Simulation summary

Formula; Space group; Method; Remark; Result; experiment
Mn-Pd-Sn compound MnPd2Sn4; R-3m; r2SCAN + spin-orbit coupling; -; "magnetocrystalline anisotropy constant -0.39 MJ/m³; magnetic anisotropy ΔE -0.37 meV per magnetic atom"; -
scheelite-type gadolinium lithium fluoride; -; r2SCAN0; in its own antiferromagnetic order; magnetic moment per atom 0.00 μ_B/atom; -
monoclinic GaAlO3; C2/m; GW (G₀W₀@r2SCAN); -; calculated electronic band gap 6.20 eV; GaAlO3 (alloy, R-3c): band gap = 6.45 eV (film, XPS energy-loss onset)
NaV3O8 (sodium trivanadate); P2_1/m; r2SCAN+rVV10; -; magnetic moment per atom 0.00 μ_B/atom; -
MnTeO3 (manganese tellurite); Pnma; r2SCAN+U; -; "mean force-constant self-term for Mn 106 N/m; mean force-constant self-term for Te 448 N/m; mean force-constant self-term for O 176 N/m"; -
K(O2)4; P1; r2SCAN+rVV10; -; "electron effective mass m_e* at 19° to [110] 1.8 m_0; electron effective mass m_e* at 6° to [1−1−1] 6.1 m_0; electron effective mass m_e* at 10° to [101] 11 m_0"; -
Hf-Ta-Pd compound HfTaPd10; C2/m; PBEsol; -; lowest optical-branch frequency at the BZ center (negative for an imaginary mode) 77.45 cm-1; -
La2RhGa8; P4/mmm; r²SCAN; -; "CIELAB lightness L* 85; CIELAB red-green coordinate a* -2; b* 2; chroma in the CIE L*a*b* colour space 3"; -